{"compound": "Ga2Se2Te", "space_group": "I4_1md", "system": "uniaxial strain ε = -1% along [001]", "method": "B3PW91", "volume [Å³/atom]": 30, "measured": "unstrained Ga2Se2Te (I41md): volume = 28.26 Å³/atom (diffraction)"}
{"compound": "Zr6SiTe2", "space_group": "P-62m", "method": "r²SCAN", "mean Bader basin volume (Zr) [Å³]": 18.1, "mean Bader basin volume (Si) [Å³]": 24.1, "mean Bader basin volume (Te) [Å³]": 30.7}
{"compound": "Ge4SOTe2", "space_group": "Fmm2", "method": "r²SCAN", "energy of formation [eV/atom]": -0.2}
{"compound": "GeO", "space_group": "Pca2_1", "method": "r²SCAN+rVV10", "remark": "without LO-TO splitting", "top optical phonon [cm-1]": 582}
{"compound": "InTaVO6", "space_group": "C2/c", "method": "r²SCAN+U", "elastic constant (C11) [GPa]": 363, "elastic constant (C12) [GPa]": 154, "elastic constant (C13) [GPa]": 122, "elastic constant (C22) [GPa]": 322, "elastic constant (C23) [GPa]": 118, "elastic constant (C33) [GPa]": 217}
{"compound": "Cu2In2SeS3", "space_group": "C2", "method": "r²SCAN with spin–orbit coupling", "remark": "The undoped crystal's own electrons and holes change the coefficient by 10 μV/K or more up to 10¹⁹ per cm³ at 600 K and up to 10²⁰ at 900 K, and the second set's often at heavier doping and lower temperature too. Those values, of which some even have their sign reversed, hang on the gap, and on giving electrons and holes the same relaxation time. r2SCAN usually makes a gap too narrow. HSE06 gives these bands a gap of 1.09 eV", "undoped conductivity over relaxation time (best conducting, 300 K) [×10¹⁸ per Ω m s]": 0.0069, "undoped conductivity over relaxation time (best conducting, 600 K) [×10¹⁸ per Ω m s]": 0.30, "undoped conductivity over relaxation time (best conducting, 900 K) [×10¹⁸ per Ω m s]": 1.2, "undoped conductivity over relaxation time (second, 300 K) [×10¹⁸ per Ω m s]": 0.0068, "undoped conductivity over relaxation time (second, 600 K) [×10¹⁸ per Ω m s]": 0.30, "undoped conductivity over relaxation time (second, 900 K) [×10¹⁸ per Ω m s]": 1.2}
{"compound": "CsSbBr6", "space_group": "C2/m", "method": "r²SCAN+rVV10", "field gradient Vzz (Cs) [×10²¹ V/m²]": 5.91, "field gradient's asymmetry (Cs)": 0.42, "quadrupole coupling size (Cs) [MHz]": 0.490, "highest NQR line (Cs) [MHz]": 0.103, "field gradient Vzz (Sb) [×10²¹ V/m²]": 2.68, "field gradient's asymmetry (Sb)": 0.10}
{"compound": "Ho5Ru19P12", "space_group": "P-62m", "method": "r²SCAN", "states at the Fermi level [per eV per atom]": 0.41}